Compound  Space group  System  Functional  Remark  Result  experimental value
KGeSiH  P63mc  -  r²SCAN with independent particles and r²SCAN's gap, where absorption reaches 1 per μm  by direct transitions alone, 0.19 eV above the indirect gap  threshold energy hν for an absorption coefficient of 1 per micron 2.00 eV  -
YScAlN3  P3m1  -  PBE0  -  calculated minimum direct energy gap 3.310 eV  -
HgGaSe  P3m1, #156  -  DFT (r2SCAN)  -  volume 28.3 Å³/atom  -
LiGaAl  Cmcm  wavelength: 250, thickness: 10  PBE, from the optical spectrum  -  conduction-electron plasma energy 7.23 eV  -
TiPtSi  F-43m, #216  -  PET-OMAD-S (machine-learned potential)  -  longitudinal wave velocity of the polycrystalline aggregate 5.473 km s⁻¹; shear sound speed (polycrystalline) 2.752 km s⁻¹; Debye temperature from elastic constants 360.2 K  -
CsTlSe  P3m1, #156  -  hybrid DFT (HSE06)  -  calculated band gap Eg 2.07 eV  -
WMoTe4  C2/m  sheet, 1 layer  PBE0@PBE  -  valence band maximum below the vacuum level 5.26 eV  -
MgRu4Si3  P4/mmm, #123  -  DFT (r2SCAN)  -  net magnetic moment μ 0.00 μ_B/atom  -
AgAlO2  P63/mmc  at 8 GPa  PET-OMat-S (machine-learned potential)  -  volume 10.8 Å³/atom  AgAlO2 (P63/mmc) at ambient pressure: volume 11.09 Å³/atom (diffraction)
Co7Pt  Fm-3m, #225  -  DFT (r2SCAN)  -  crystal density 10.90 g/cm^3; cohesive energy per atom 4.85 eV/atom; density of states at the Fermi level 0.809 per eV per atom  -
HfWC2  P-3m1  -  DFT (PBE)  -  volume 11.8 Å³/atom  -
FeRhSb5Se  P1, #1  -  hybrid DFT (HSE06)  -  calculated band gap Eg 0.55 eV  -
ordered Hg0.5Zn0.5S  P3m1, #156  -  HSE06@PBE  -  calculated band gap Eg 1.30 eV  -
CuSnO2  I4mm, #107  (100) slab, 5.8 Å film  DFT (PBEsol)  -  mean nearest-neighbour distance 1.981 angstrom; separation of the film's two opposite outermost atomic planes 3.975 angstrom; minimum atomic pair distance r_min 1.920 angstrom  -
CrZnAl2  I4/mmm, #139  -  DFT (r2SCAN)  -  largest local moment 2.88 μB; volume magnetization μ0M 0.00 T; abs((N_↑ − N_↓)/(N_↑ + N_↓)) at EF 0.0 %; magnetic energy difference ΔE = E_other − EFM (lowest-energy other order) -152 meV per magnetic atom  -
NiCoFe4O8  C2/m, #12  -  r²SCAN+U  -  net magnetic moment μ 0.36 μ_B/atom  Co0.5Ni0.5Fe2O4 (cubic spinel, Fd-3m): saturation moment per atom 0.3471 μB (nanostructure, 10 K, vibrating sample magnetometry)
CaW2O6  Pmn21, #31  -  DFT (r2SCAN)  -  intermediate-to-maximum principal plasma frequency ratio 0.98; average interband ε2 from 800 to 2500 nm 0.9; average C_abs/V of a small sphere in water (λ = 700–1350 nm) 8.4 μm² per μm³; average C_abs/V of a small sphere in water (λ = 400–700 nm) 47.2 μm² per μm³  -
Ag3Ni2F7  I4/mmm, #139  -  r²SCAN+U  -  largest local moment 1.72 μB; volume magnetization μ0M 0.00 T; magnetic energy difference ΔE = E_other − EFM (lowest-energy other order) -66 meV per magnetic atom  -
ordered Sn0.25Si0.75O2  Cmmm, #65  neutral vacancy on the Si sublattice (V(Si)) (site 1 of 2), 24-atom cell  SCAN  -  net magnetic moment of the simulation cell (spin only) 3.999 μB; largest single-site spin moment (m_max) 0.402 μB  -
ScCuS2  P3m1  -  rev-vdW-DF2  -  volume 18.1 Å³/atom  volume 18.40 Å³/atom (diffraction)
RbSnBi  P63mc, #186  -  r²SCAN with spin-orbit coupling  -  r2SCAN spin splitting at the valence band maximum 178 meV; r²SCAN spin-splitting energy ΔE at the CBM 29 meV; Rashba coupling strength αR at the bottom of the conduction band in r2SCAN 0.16 eV Å; proportion of conduction band edge spin polarization along one axis, r2SCAN meta-GGA 50 %; overall weight of one spin axis in the CB-edge spin texture with the r2SCAN meta-GGA 50 %  -
MnGeO3  Pm-3m, #221  -  DFT (r2SCAN)  -  crystal density 5.81 g/cm^3; formation energy with respect to competing phases 362 meV atom⁻¹; cohesive energy per atom 4.66 eV/atom  MnGeO3 (orthopyroxene, Pbca): density 4.777 g/cm³ (calculated from lattice constants, X-ray diffraction)
MoO3·H2O  Cmc21, #36  -  r²SCAN+rVV10  -  formation energy from the elements -1.62 eV/atom  H2MoO4 (white, P-1): formation enthalpy -250 kcal/mol (298 K)
RbCuMnSe2  I-4m2, #119  -  a test of r²SCAN's magnetic order (no splitting calculated)  -  average altermagnetic spin splitting (HSE06) 0.000 eV  -
InN  -  at 4.5 GPa  DFT (PBEsol)  -  Hill shear modulus 52.17 GPa; Hill-averaged Young's modulus 140.8 GPa; C11 233.3 GPa; C12 130.1 GPa; C13 110.5 GPa; C33 239.4 GPa  InN (P63mc): C11 225 GPa (film, grazing-incidence inelastic x-ray scattering), C13 108 GPa (film, grazing-incidence inelastic x-ray scattering), C33 265 GPa (film, grazing-incidence inelastic x-ray scattering); InN (P63mc) at ambient pressure: C12 104 GPa (298 K)
YPd2Sn  Fm-3m  -  DFT (PBEsol)  -  volume 18.7 Å³/atom  volume 18.96 Å³/atom (diffraction)
ordered Sn0.25Si0.75  Fmm2, #42  +1% biaxial strain in the (001) plane  DFT-LDA  -  elastic strain energy 1.866 meV atom⁻¹; average in-plane stress (tensile positive) 1.216 GPa  -
K2PtSe2  Immm, #71  -  hybrid DFT (HSE06)  -  calculated lowest direct bandgap 2.61 eV; crystal density 5.23 g/cm^3; formation energy with respect to competing phases -76 meV atom⁻¹  -
LiSrH2I  Cmcm, #63  -  DFT (r2SCAN)  -  net magnetic moment μ 0.00 μ_B/atom  -
Nb2In7C  R-3m, #166  -  DFT (r2SCAN)  -  volume 21.8 Å³/atom  -
TiV2B2C  Pmmn, #59  -  DFT (r2SCAN)  -  net magnetic moment μ 0.00 μ_B/atom  -
CsTl4F5  I-4, #82  -  DFT (r2SCAN)  -  formation energy from the elements -2.05 eV/atom  -